Within r2SCAN+rVV10, the Zr-Pt compound ZrPt3 (space group R-3m) is found to have a formation energy of -1.11 eV per atom. In experiments on ZrPt3 (P63/mmc), the formation enthalpy is -552 kJ/mol (298 K). Within DFT-r2SCAN, Ni25RhPd5AuGe30BAs (space group Pm) is found to have a formation energy of -0.25 eV per atom. CuInTe2 (space group I-42d) was studied in DFT (LDA), where its formation energy equals -0.24 eV per atom. Experimentally, it has a formation enthalpy of -107.1 kJ/mol, or -0.2775 eV/atom. the Sr-Pd compound SrPd5 (space group P6/mmm) was studied in RPA@r2SCAN, where its formation energy equals -0.34 eV per atom. Within DFT-r2SCAN, the Nb-Ru compound Nb4Ru (space group R-3m) is found to have a formation energy of -0.20 eV per atom. Within DFT-r2SCAN, La2Pd4Au2Ge (lanthanum palladium gold germanide) (space group I4/mmm) is found to have a formation energy of -0.72 eV per atom. Within DFT-r2SCAN, DyHg3 (space group P63/mmc) is found to have a formation energy of -0.43 eV per atom. Tl2O3 (thallium oxide) (space group Ia-3) was studied in PBE0, where its formation energy equals -0.61 eV per atom. As measured, it has a formation enthalpy of -390 kJ/mol (298 K). PdGa (space group P213) was studied in DFT-r2SCAN, where its formation energy equals -0.65 eV per atom. Experimentally, it has a formation enthalpy of -143.2 kJ/mol (powder, direct synthesis calorimetry). Within DFT-r2SCAN, a random solid solution of Ca0.369Sr0.631O (space group Fm-3m) is found to have a formation energy of -3.04 eV per atom. Ba3Pd3Zn (space group C2/m) was studied in DFT-r2SCAN, where its formation energy equals -0.55 eV per atom. Within DFT-r2SCAN, Mg2RuH6 (space group Fm-3m) is found to have a formation energy of -0.40 eV per atom. the Au-Ag-Zn compound Au2AgZn4 (space group R-3m) was studied in DFT (LDA) (remark: doubtful: it includes the strain energy of another functional's geometry), where its formation energy equals -0.08 eV per atom. Within DFT-r2SCAN, the Nb-Zr-W compound NbZrW (space group Imma) is found to have a formation energy of 0.33 eV per atom. Within r2SCAN+rVV10, Bi2S3 (bismuth sulfide) (space group R-3m) is found to have a formation energy of -0.42 eV per atom. Experiment gives Bi2S3 (bismuthinite, Pnma) a formation enthalpy of -34.2 kcal/mol. Within DFT-r2SCAN, Sc3Al5O12 (scandium aluminum oxide) (space group Ia-3d) is found to have a formation energy of -3.49 eV per atom.